First-principles data

| Formula | Space group | System | Theory | Remark | Result | experiment |
|---|---|---|---|---|---|---|
| Ba₃Mn₂PuO₉ | P3̄m1, trigonal | - | r²SCAN+U | - | magnetization 0.56 T; spin polarization of the density of states at the Fermi level 100 % | - |
| Si in place of Ge at the interface of NiGe(001) on Ge(001) | - | 1.03×10¹⁴ per cm² | r2SCAN | the Fermi level reaches a band edge; an idealized interface; this method failed its lab check | n-type Schottky barrier ΦBn 0.38 eV; ΦBp -0.03 eV | - |
| Ni₂W(CN)₈ | I4/mcm, tetragonal | positive charge carriers (holes) | r²SCAN+SOC | The undoped crystal's own electrons and holes change the coefficient by 10 μV/K or more up to 10¹⁸ per cm³ at 900 K, and the second set's often at heavier doping and lower temperature too. Those values hang on the gap, and on giving electrons and holes the same relaxation time. r2SCAN usually makes a gap too narrow | Seebeck coefficient α for a doping density of 1e+18/cm³ at 300 K 552 μV K⁻¹; Seebeck coefficient α for a doping density of 1e+19/cm³ at 300 K 355 μV K⁻¹; Seebeck coefficient α for a doping density of 1e+20/cm³ at 300 K 169 μV K⁻¹ | - |
| CsLiPuCl5 | C2/c | - | r²SCAN+rVV10 shifted to the HSE06 gap | - | direct-transition absorption onset at α = 1 × 10⁴ cm⁻¹ 3.54 eV; computed onset energy in excess of the band gap Eg 0.10 eV; direct-transition absorption onset at α = 10 × 10⁴ cm⁻¹ 6.15 eV; α_direct at λ = 589 nm 0.00 per μm; ideal solar cell efficiency η (thickness L = 0.5 μm, direct absorption) 0.8 % | - |
| BrF₅ | Cmc2₁, orthorhombic | - | r²SCAN+rVV10 | - | DOS effective mass md* of the conduction band 5.6 m_e; effective density of states in the conduction band at 300 K 3.3e+20 cm⁻³; energy separation between the two lowest conduction bands 0.20 eV; effective mass (holes) 2.2 m_e; hole DOS mass mdh 5.2 m_e; 300 K effective density of valence-band states NV 3e+20 cm⁻³ | - |
| SmMnSi₂ | Cmcm, orthorhombic | - | r2SCAN | - | K0 89 GPa | - |
| ordered Mg₀.₇₅Zn₀.₂₅Al₃ | P4/mmm, tetragonal | - | r2SCAN | - | distance between nearest aluminum atoms 2.82 angstrom; NN Zn–Al separation 2.82 angstrom; NN Mg–Al separation 2.88 angstrom | - |
| Hf₃Fe₂Rh | P4/mmm, tetragonal | - | r2SCAN | - | plasma energy 4.33 eV; root-mean-square Fermi velocity 5.10 ×10⁵ m/s; product of resistivity and mean free path 14.3 ×10⁻¹⁶ Ω m²; smallest principal plasma frequency 4.30 eV; largest principal plasma frequency 4.38 eV; ρ0λ along the best axis 14.2 ×10⁻¹⁶ Ω m² | - |
| RbSrVCl₆ | P312, trigonal | - | HSE06 | - | computed Eg^dir 3.11 eV | - |
| Zr₂P₃S | P4mm, tetragonal | - | r2SCAN | - | interband contribution to ε2 at 3 eV 15; interband contribution to ε2 at 5 eV 14 | - |
| Hg₂PaF₇ | Cc, monoclinic | - | r²SCAN+rVV10 | - | Vzz at the Pa nucleus 36.6 ×10²¹ V/m²; EFG asymmetry parameter η at the Pa site 0.94 | - |
| delafossite PdCoO2 | R-3m | +2.4% biaxial strain in the (0001) plane | r2SCAN | - | a-axis lattice constant 2.893 angstrom; c lattice constant 17.56 angstrom; calculated density 7.722 g/cm^3; average distance from each atom to its closest neighbor 1.933 angstrom; shortest center-to-vertex distance in the O coordination polyhedron 1.913 angstrom; longest O bond length in the first coordination shell 1.995 angstrom | unstrained PdCoO2 (3R delafossite, R-3m): a = 2.83, c = 17.745 Å (powder X-ray diffraction) |
| VMnCo₂ | P4/mmm, tetragonal | - | r2SCAN | - | interband contribution to ε2 at 0.5 eV 34; interband contribution to ε2 at 0.75 eV 40; interband contribution to ε2 at 1 eV 35; interband contribution to ε2 at 1.25 eV 33; interband contribution to ε2 at 1.5 eV 36; interband contribution to ε2 at 2 eV 36 | - |
| chalcopyrite TlCuSe₂ | - | - | OFR2 | - | enthalpy of formation -0.26 eV per atom | formation enthalpy -98 kJ/mol (at 298 K, by electromotive force measurements) |
| Na₂NpSnS₄ | P2/m, monoclinic | - | r2SCAN | - | enthalpy of formation -1.40 eV per atom | - |
| AgMoF₆ | P1̄, triclinic | - | r²SCAN+U | - | Vzz at the Ag nucleus -3.25 ×10²¹ V/m²; EFG asymmetry parameter η at the Ag site 0.35; Vzz at the Mo nucleus 15.9 ×10²¹ V/m²; EFG asymmetry parameter η at the Mo site 0.19; Mo quadrupolar coupling constant CQ (absolute value) 8.46 MHz; max. NQR freq. (Mo) 2.52 MHz | - |